First-principles data

rhombohedral Ta3Fe8Pt in R3m by r²SCAN => energy above the hull (EAH) 12 meV per atom, atomization energy per atom 5.72 eV atom⁻¹, total density of states (TDOS) at EF 0.75 per eV per atom, unrenormalized Sommerfeld coefficient γ0 21.1 mJ/(mol K²), volumetric mass density 12.44 g/cm³, SOC-corrected formation energy -0.149 eV atom⁻¹
tetragonal CaCu2P2 in P4/nmm by r²SCAN => energy above the hull (EAH) 44 meV per atom, atomization energy per atom 3.96 eV atom⁻¹, total density of states (TDOS) at EF 0.31 per eV per atom, unrenormalized Sommerfeld coefficient γ0 3.65 mJ/(mol K²), volumetric mass density 4.84 g/cm³
tetragonal LaYMg in I4mm by r²SCAN => energy above the hull (EAH) 29 meV per atom, atomization energy per atom 3.31 eV atom⁻¹, total density of states (TDOS) at EF 0.86 per eV per atom, unrenormalized Sommerfeld coefficient γ0 6.09 mJ/(mol K²), volumetric mass density 4.38 g/cm³
tetragonal CaPd2As2 in I4/mmm by r²SCAN => energy above the hull (EAH) 15 meV per atom, atomization energy per atom 4.00 eV atom⁻¹, total density of states (TDOS) at EF 0.35 per eV per atom, unrenormalized Sommerfeld coefficient γ0 4.15 mJ/(mol K²), volumetric mass density 7.07 g/cm³ [measured: Sommerfeld coefficient 6.5 mJ/(mol K²) (from 0.45 to 4.5 K, from the normal-state heat capacity, on a single crystal)]
tetragonal Pd4CuAl3 in P4/mmm by r²SCAN => energy above the hull (EAH) 31 meV per atom, atomization energy per atom 4.64 eV atom⁻¹, total density of states (TDOS) at EF 0.32 per eV per atom, unrenormalized Sommerfeld coefficient γ0 6.08 mJ/(mol K²), volumetric mass density 8.51 g/cm³
tetragonal ThFe2Ge2 in I4/mmm by r²SCAN => energy above the hull (EAH) 0.0 meV per atom, atomization energy per atom 5.03 eV atom⁻¹, total density of states (TDOS) at EF 0.36 per eV per atom, unrenormalized Sommerfeld coefficient γ0 4.20 mJ/(mol K²), volumetric mass density 9.21 g/cm³, SOC-corrected formation energy -0.428 eV atom⁻¹
monoclinic Ta3CS3 in P21/m by r²SCAN => energy above the hull (EAH) 60 meV per atom, atomization energy per atom 6.79 eV atom⁻¹, total density of states (TDOS) at EF 0.27 per eV per atom, unrenormalized Sommerfeld coefficient γ0 4.41 mJ/(mol K²), volumetric mass density 9.54 g/cm³, SOC-corrected formation energy -1.024 eV atom⁻¹
orthorhombic NpBPO in Pmc21 by r²SCAN => energy above the hull (EAH) 522 meV per atom, atomization energy per atom 5.58 eV atom⁻¹, total density of states (TDOS) at EF 0.12 per eV per atom, unrenormalized Sommerfeld coefficient γ0 1.08 mJ/(mol K²), volumetric mass density 7.31 g/cm³, SOC-corrected formation energy -1.339 eV atom⁻¹
hexagonal Ti2N2S in P63/mmc by r²SCAN => energy above the hull (EAH) 34 meV per atom, atomization energy per atom 5.99 eV atom⁻¹, total density of states (TDOS) at EF 0.02 per eV per atom, unrenormalized Sommerfeld coefficient γ0 0.25 mJ/(mol K²), volumetric mass density 4.30 g/cm³
tetragonal Pt6ZnGa in P4/mmm by r²SCAN => energy above the hull (EAH) 15 meV per atom, atomization energy per atom 5.21 eV atom⁻¹, total density of states (TDOS) at EF 0.75 per eV per atom, unrenormalized Sommerfeld coefficient γ0 14.16 mJ/(mol K²), volumetric mass density 18.25 g/cm³, SOC-corrected formation energy -0.379 eV atom⁻¹
tetragonal CaLa2MgRu in P4/mmm by r²SCAN => energy above the hull (EAH) 85 meV per atom, atomization energy per atom 3.74 eV atom⁻¹, total density of states (TDOS) at EF 0.73 per eV per atom, unrenormalized Sommerfeld coefficient γ0 8.60 mJ/(mol K²), volumetric mass density 4.56 g/cm³
monoclinic La6PtP2Se3 in C2/m by r²SCAN+rVV10 => energy above the hull (EAH) 42 meV per atom, atomization energy per atom 5.86 eV atom⁻¹, total density of states (TDOS) at EF 0.54 per eV per atom, unrenormalized Sommerfeld coefficient γ0 15.2 mJ/(mol K²), volumetric mass density 6.57 g/cm³, SOC-corrected formation energy -1.962 eV atom⁻¹